| Formula | Symmetry | System | experiment | Functional | Remark | Result |
|---|---|---|---|---|---|---|
| tetragonal Ta2NiH2 | I-4 | - | - | r2SCAN meta-GGA | - | density ρ 13.65 g cm⁻³; E_coh 5.21 eV/atom; electronic DOS g(EF) 0.43 per eV per atom |
| BeZnS2 | P3m1 | +1% uniaxial strain along [0001] | - | PET-OMAD-S (machine-learned potential) | - | atomic volume 16.8 Å³/atom |
| monoclinic RbAg3TeSe | C2/m | - | - | r2SCAN+rVV10 | - | magnetic moment per atom 0.00 μB/atom |
| monoclinic KCuFe2S4 | P2 | - | - | r2SCAN meta-GGA | - | atomic volume 23.8 Å³/atom |
| ScTiN2 | I41/amd | - | - | r2SCAN meta-GGA | - | transparency bandwidth above the lowest plasmon energy 0.04 eV; spectral width of the hyperbolic region 0.00 eV; chroma C* 16; CIE L* 45; a* value 10; CIELAB b* -12 |
| rhombohedral scandium iodate | R-3 | - | - | r2SCAN+rVV10 | - | total (electronic + ionic) dielectric constant 12.2 |
| tetragonal Li2CaHfF8 | I-4 | - | - | r2SCAN meta-GGA | - | magnetic moment per atom 0.00 μB/atom |
| orthorhombic Sr2BeSb2 | Ibam | - | - | r2SCAN+rVV10 | - | magnetic moment per atom 0.00 μB/atom |
| AgMo3 | Pm-3m | - | - | TPSS | - | average DOS within approximately ±0.2 eV of the Fermi level 0.603 states/eV per atom; ⟨vF⟩ 6.343 10⁵ m/s |
| orthorhombic RbAuO2 | Cmcm | - | - | r2SCAN+rVV10 | - | bulk modulus K 35 GPa |
| monoclinic ordered CrAs0.5P3.5 | Cc | - | - | DFT (PBE) | - | heat of formation -0.24 eV/atom |
| cubic La3ScN | Pm-3m | - | - | r2SCAN meta-GGA | - | frequency of the lowest Γ-point optical mode (negative values denote imaginary frequencies) 73.65 1/cm; electron-phonon coupling strength λ 0.671; mean free path le of conduction electrons at room temperature 2.814 nm |
| orthorhombic ordered Sn0.5Ge0.5Se | Pmc21 | - | - | r2SCAN+rVV10 | without LO-TO splitting | ω_max(Γ) 222 1/cm |
| cubic CsNaSiF6 | F-43m | - | - | r2SCAN0 | - | magnetic moment per atom 0.00 μB/atom |
| titanium nitride | - | +1.6% uniaxial strain along [111] | unstrained TiN (Fm-3m): plasma energy 7 eV | DFT (PBEsol) | - | average DOS within approximately ±0.2 eV of the Fermi level 0.406 states/eV per atom; ⟨vF⟩ 7.252 10⁵ m/s; direction-averaged Drude plasma frequency 7.838 eV; ħω_p,ab 7.916 eV; c-axis Drude plasma frequency 7.680 eV; directionally averaged resistivity–mean free path product 6.003 10⁻¹⁶ Ω m² |
| hexagonal LaPt5 | P6/mmm | - | volume 18.42 Å³/atom (diffraction) | DFT-LDA | - | atomic volume 18.0 Å³/atom |